Computed values

* In₂SiGeO₆ [P31m]: PBE0-1/3 isotropic shear modulus μ (Hill approximation) 56.53 GPa, polycrystalline Young's modulus (Hill) 148.0 GPa, max. Γ phonon freq. (computed cell) 869.9 1/cm, ΔH_mix relative to InGeO₃ (P3̄1m) and InSiO₃ (P3̄1m) -13.12 meV/atom, Hill-averaged Poisson ratio 0.309, polycrystalline longitudinal sound velocity 6.334 km/s
* BiTi₂ [I4/mmm]: r²SCAN thermal expansion coefficient along the a axis at 300 K 1.9 10⁻⁶/K, thermal expansion coefficient along the b axis at 300 K 1.9 10⁻⁶/K, lattice thermal expansion coefficient (1/c)(dc/dT) at 300 K 19.3 10⁻⁶/K
* W₂CrTe₂Se₄ [Pc], at 600 K: r2SCAN+rVV10 (remark: metallic, and in good metals electrons carry most of the heat; the lattice part leaves out scattering by electrons, so may be too high) lattice thermal conductivity along the a axis within a single 100 nm grain 0.35 W/mK, κ_L along b in a single 100 nm grain 9.7 W/mK, c-axis lattice thermal conductivity of a single 100 nm grain 9.7 W/mK
* a-Sn₁₄As₅Se₇₂Te₉: r2SCAN+rVV10 (remark: a learned potential made the glass; this method failed its lab check; its conductivities tend to be low) thermal conductivity at 300 K from Allen-Feldman theory 0.134 W/mK, thermal diffusivity a (T = 300 K) 0.107 mm²/s
* Al₃YLa₂ [Cmmm]: r²SCAN imaginary dielectric function ε_2 (interband only) at 3 eV 14, imaginary dielectric function ε_2 (interband only) at 5 eV 4.4
* W₂MnYO₈ [P1̄]: r2SCAN+U shifted to the HSE06 gap refractive index at 589 nm for light polarized at 8° to b 2.31, n (λ = 589 nm, E at 37° to c) 2.40, index of refraction at 42° to the a-axis for a wavelength of 589 nm 2.45
* GaAlFe₆Ge₄ [Immm]: HISS (remark: doubtful) ΔH_mix relative to Fe₃GaGe₂ (P6/mmm) and Fe₃AlGe₂ (P6/mmm) -0.092 meV/atom
* tetragonal CaO₂ (001)/orthorhombic AlGaN₂ (010) [wurtzite (10-10)] interface: r2SCAN+rVV10 with HSE06 band edges band offset VBM(CaO₂) − VBM(AlGaN₂) -0.04 eV
* GaNi₃La₂ [Fmmm]: r²SCAN electric field gradient V_zz at Ga 7.21 ×10²¹ V/m², gallium electric field gradient (EFG) asymmetry parameter 0.15, absolute value of the nuclear quadrupole coupling constant of gallium 29.8 MHz, highest nuclear quadrupole resonance frequency of gallium 15.0 MHz
* Pt₃MnY₂Ge₄ [P4̄m2]: r²SCAN nearest-neighbour bond length d(Pt–Ge) 2.44 Å, nearest-neighbour bond length d(Mn–Ge) 2.56 Å, nearest-neighbour bond length d(Y–Ge) 3.09 Å
* PtZrSi [Pnma]: r²SCAN mean Zr on-site force constant 191 N/m, mean Pt on-site force constant 164 N/m, mean Si on-site force constant 190 N/m
* trigonal selenium [P3₁21]: r2SCAN+rVV10 phonon cutoff frequency 257 1/cm, mean vibrational frequency 131 1/cm, θ_D (from mean phonon frequency) 251 K, largest frequency gap in the phonon band structure 41 1/cm, vibrational zero-point energy 24.3 meV/atom, gravimetric heat capacity at constant volume (298 K) 0.303 J/g·K; vs expt.: Debye temperature 150 K (hexagonal, determined at low temperature)
* Au₂Sc₃La [Pmc2₁]: r²SCAN electric field gradient V_zz at La 11.1 ×10²¹ V/m², lanthanum electric field gradient (EFG) asymmetry parameter 0.30, absolute value of the nuclear quadrupole coupling constant of lanthanum 55.2 MHz, highest nuclear quadrupole resonance frequency of lanthanum 11.7 MHz
* Ga₂Pt₂LaCa [P3̄m1]: r²SCAN unscreened plasma frequency 4.83 eV, rms Fermi velocity ⟨v_F²⟩^(1/2) 5.63 ×10⁵ m/s, ρλ 13.0 ×10⁻¹⁶ Ω m², ħω_p,min 3.48 eV, ω_p,max 5.39 eV, resistivity × MFP along the best axis 11.0 ×10⁻¹⁶ Ω m²
* tetragonal WSi₂ (101) on a TiSi₂ (010) (Fddd) substrate: r2SCAN+rVV10 work of separation per unit area 2.78 J/m2, d_min (film–substrate) 2.28 Å, contact potential difference Φ(WSi₂) − Φ(TiSi₂) 0.80 eV
* USeO5 [P21/m]: r2SCAN+D3(BJ) length of lattice vector a 4.239 Å, cell length b 9.319 Å, unit cell dimension c 5.352 Å, crystal density 6.254 g/cc, ⟨d_NN⟩ 1.738 Å, lattice parameter β (conventional cell) 94.42 °; vs expt.: a = 5.408, b = 9.278, c = 4.255 Å (diffraction, on the paper's own axes)
* sodium trihydroxozincate [P4₂bc]: r²SCAN nearest-neighbour bond length d(O–H) 0.97 Å, nearest-neighbour bond length d(Zn–O) 1.94 Å, nearest-neighbour bond length d(Na–O) 2.34 Å
* CuPdCaGe₂ [I4̄m2]: r²SCAN number of electrons in occupied 4p states per Ge atom 3.3, band center ε_4p − E_F of occupied Ge states -3.14 eV
* MnCa₂I₆, 2D form: HLE16 CBM depth below vacuum 5.09 eV
* MgLiH₃ [R3c]: r²SCAN calculated smallest direct band-gap energy E_g,dir 4.98 eV
* ZnAu₄Hf [Cmmm]: PET-MAD-S 1.6 (machine-learned potential) formation energy from the elements -0.41 eV/atom
* Pd₈Mn₂Ti [C2/m]: r²SCAN K_0 167 GPa
* NiSrGe [Pnma]: r²SCAN (remark: metallic, and in good metals electrons carry most of the heat) electronic thermal conductivity κ_e at 300 K estimated using the Wiedemann-Franz law 12 W/mK, K/μ 1.83, longitudinal speed of sound 4.08 km/s, shear sound velocity 2.30 km/s, mean acoustic wave velocity 2.56 km/s, θ_D 269 K, lower limit of lattice thermal conductivity 0.61 W/mK
* Ba2SnS4 [P21/m]: HSE06 calculated bandgap 3.17 eV